Pb2SeTe in Pmmn by r2SCAN+SOC → volume 32.0 Å3/atom
potassium calcium niobate in P2$_1$/m, monoclinic by DFT-HSE06 → calculated smallest valence-to-conduction band separation at the same k-point 3.45 eV, calculated energy gap including spin-orbit interaction 3.45 eV; vs experiment: optical gap 3.5 eV (at an unstated temperature)
In$_8$As$_6$Te$_3$ in P31m, trigonal by r2SCAN+rVV10 → magnetic moment per atom 0.00 μ_B/atom
SrPdGe2 in Cmcm by DFT-r2SCAN → small-sphere absorption in water over the 400–700 nm range 23 μm²/μm³, small-sphere absorption in water over the 700–1350 nm range 8.6 μm²/μm³
ZrTiC$_2$ in Pmmn, orthorhombic by PET-OMAD-S (machine-learned potential) → compression modulus 229 GPa
NiZn$_3$ in Pm$\bar{3}$m, cubic by DFT-r2SCAN → Drude plasma frequency 8.36 eV, rms electron group velocity at E$_F$ 10.0 ×10⁵ m/s, ρ$_{0λ}$ product 7.12 ×10⁻¹⁶ Ω m²
Ti$_3$TlC in Pm$\bar{3}$m, cubic by DFT-r2SCAN → lattice constant a 4.240 angstrom, density 7.841 g/cm3, average nearest-neighbor distance 2.296 angstrom, mean bond length at the Tl site for 12-fold coordination 2.998 angstrom; vs experiment: a = 4.209 Å (cubic antiperovskite)
cubic ZnS (110)/rhombohedral MgTiO$_3$ (01$\bar{1}$2) junction by r2SCAN+rVV10 → ideal work of separation 0.537 J/m2, minimum distance across the interface d$_{min}$ 2.02 angstrom, interface dipole potential step ΔV 1.16 eV
YAsO in Imm2, orthorhombic, (100) surface plane, 3.9 Å film by DFT-PBEsol → calculated E$_g$ (direct) 0.508 eV
SrAgF$_4$ in I4$_1$/a, tetragonal by DFT-r2SCAN → max. atomic-sphere spin moment m$_s$ 0.57 Bohr magnetons
tetragonal TiAl (110)/antiferroelectric PbZrO$_3$ (001) junction, coincidence cell 2 by r2SCAN+rVV10 (remark: this method failed a lab check: work of separation) → ideal work of separation 1.98 J/m2
In3AsP2 in Cc by r2SCAN+rVV10 → maximum phonon frequency 340 cm^-1, highest long-wavelength LO phonon frequency ω$_{LO}$ 340 cm^-1, phonon band center 187 cm^-1, Debye temperature θ$_D$ from the average phonon frequency 359 K, max. phononic bandgap width 71 cm^-1, zero-point energy 34.8 meV atom⁻¹
Gd2Zr2O7 in C2/m by DFT-r2SCAN → constant-volume specific heat capacity at 298 K 0.358 J/g·K
BiInTe in Pnma by HSE06 with spin–orbit coupling → largest principal hole effective mass 3.6 mₑ, valence band DOS mass 0.84 mₑ, effective density of states in the valence band at 300 K 1.9e+19 cm^-3
lead(II) ferrocyanide in P$\bar{3}$, trigonal by r2SCAN+rVV10 → ΔH$_f$ 0.17 eV per atom
CsKReS$_4$ in P2$_1$/m, monoclinic by r2SCAN+rVV10 → Cs 5p PDOS per atom integrated over occupied states 6.0, mean energy of the filled cesium 5p states measured from the Fermi level -8.88 eV, K 3p PDOS per atom integrated over occupied states 6.0, mean energy of the filled potassium 3p states measured from the Fermi level -14.25 eV, Re 5d PDOS per atom integrated over occupied states 5.1, mean energy of the filled rhenium 5d states measured from the Fermi level -4.84 eV
Mg$_3$RhSn$_2$ in Immm, orthorhombic by DFT-r2SCAN → reflectance at 450 nm 45 %, reflectance at 550 nm 51 %, reflectance at 633 nm 54 %, reflectance at 650 nm 54 %
aluminum nitride in F$\bar{4}$3m, cubic by a thermal average over PBEsol's bands (fitted to HSE06's, with spin-orbit coupling) → hole conductivity effective mass (HSE06 bands) 1.376 mₑ
Sr2ScGaS5 in Cmc21, Sr vacancy, site 4a at 0 0.12 0 by DFT-HSE06 (remark: further charges may be stable) → E$_c$ − ε(2+/0) 2.20 eV, ε(0/2-) − E$_v$ 1.09 eV, E$_c$ − ε(0/2-) 1.84 eV
Na2TeO4 in Pbcn, (110) surface by DFT-r2SCAN → specific surface energy 0.50 J/m2
AgCuZnSnTe4 in I-4 by r2SCAN+rVV10 → ΔH$_f$ -0.23 eV per atom
AlN/GaN(0001) heterostructure with an interfacial N atom replaced by C, 2.85×10¹⁴ per cm² by DFT-r2SCAN → interfacial segregation energy relative to bulk GaN -0.03 eV, interfacial segregation energy relative to bulk AlN -1.19 eV, energy of partitioning from GaN into AlN 1.16 eV
thiospinel MnSc$_2$S$_4$, at 600 K by DFT-r2SCAN → median phonon mean free path for heat conduction 53 nm, median group velocity of heat-carrying phonons 3.0 km/s, median lifetime of heat-carrying phonons 13 ps
cubic TbHg (110)/trigonal Mg$_3$Nb$_6$O$_{11}$ (11$\bar{2}$0) junction by r2SCAN+rVV10 → minimum distance across the interface d$_{min}$ 2.13 angstrom, interface dipole potential step ΔV 0.220 eV
C$_{11}$H$_{12}$O$_6$ in P$\bar{1}$, triclinic by r2SCAN+rVV10 → valence-band separation E$_{v1}$ − E$_{v2}$ 0.06 eV
GaY$_2$ScN$_4$ in Cm, monoclinic by PET-OMAD-S (machine-learned potential) (remark: without LO-TO splitting) → top zone-centre optical mode 606 cm^-1
sphalerite-type cadmium selenide, (110) surface plane by r2SCAN+rVV10 → surface ionization potential 5.97 eV; vs experiment: CdSe (wurtzite, P63mc): surface ionisation energy 6.62 eV ((110) face, photothreshold)
Rh2FeAl in P4/mmm by DFT-r2SCAN → softest optical mode frequency at q = 0 (negative if unstable) 141.8 cm^-1
Au$_5$Sn$_6$ in C2/m, monoclinic by DFT-r2SCAN → density of electronic states at ε$_F$ 0.41 per eV per atom
K$_2$Mg$_2$AsP in P4mm, tetragonal, V$_{\mathrm{P}}$ center by r2SCAN+rVV10 with HSE06 band edges → ε(2+/+) − E$_v$ 0.50 eV, E$_c$ − ε(2+/+) 1.77 eV, ε(+/0) − E$_v$ 1.94 eV, E$_c$ − ε(+/0) 0.33 eV
CrNb$_6$O$_4$ in I4mm, tetragonal, j: 0.85, double counting: following, bands: pbesol, kelvin: 600 by PBEsol+DMFT at 600 K with J = 0.85 eV → proportion of states on the magnetic ions at the poorer edge of the DMFT band gap, defined as 0 if the gap is absent or set by a broad band 0.00 %
TiNiCu2 in P4/nmm by PET-OMat-S (machine-learned potential) (remark: without LO-TO splitting) → top zone-centre optical mode 281 cm^-1